Computed values

BEEF-vdW gives Ge2C [P42/ncm, #138] a formation enthalpy of 0.44 eV/atom.
HSE06 gives Ag5Cl7 [P1, #1] a calculated minimum direct band gap of 0.74 eV and a volumetric mass density of 4.30 g/cc.
r2SCAN+rVV10 predicts that the (10-14) CuSr2O2Br surface [R-3m, #166] has a γ_surf of 0.63 J/m2.
r2SCAN gives RhLaTe [R3m, #160] a volumetric mass density of 8.22 g/cc, an E_hull (compound itself excluded from the hull) of 21 meV atom⁻¹, a cohesive energy (E_coh) of 5.15 eV/atom and a total density of states (TDOS) at E_F of 0.131 per eV per atom.
r2SCAN gives Ir7Os2C [P-6m2, #187] an atomic volume of 13.3 Å^3/atom.
r2SCAN+rVV10 predicts that brucite MgH2O2 [P-3m1, #164] has an atomic volume of 7.7 Å^3/atom. When it is measured, the volume is 8.15 Å³/atom (diffraction).
r2SCAN predicts that NiLa3Sb6 [C2/m, #12] has an atomic volume of 28.8 Å^3/atom.
r2SCAN gives Ca3CuH8 [P4/mmm] an atomic volume of 10.3 Å^3/atom.
HSE06 gives Cs3NaMo2O8 [P-3m1] a calculated minimum direct band gap of 6.27 eV, a volumetric mass density of 4.18 g/cc and an E_hull (compound itself excluded from the hull) of 5 meV atom⁻¹.
PET-OMAD-S (machine-learned potential) predicts that rock-salt HfN [Fm-3m] (-3.6% biaxial strain in the (110) plane) has a strain energy E_s of 49.60 meV atom⁻¹ and a mean biaxial stress (tension positive) of -20.42 GPa.
r2SCAN gives AlReMo2Si5 [I4mm, #107] a net magnetic moment μ of 0.00 μB per atom.
PBEsol gives Li4HCl3 [Pm-3m, #221] a bulk modulus of 35 GPa.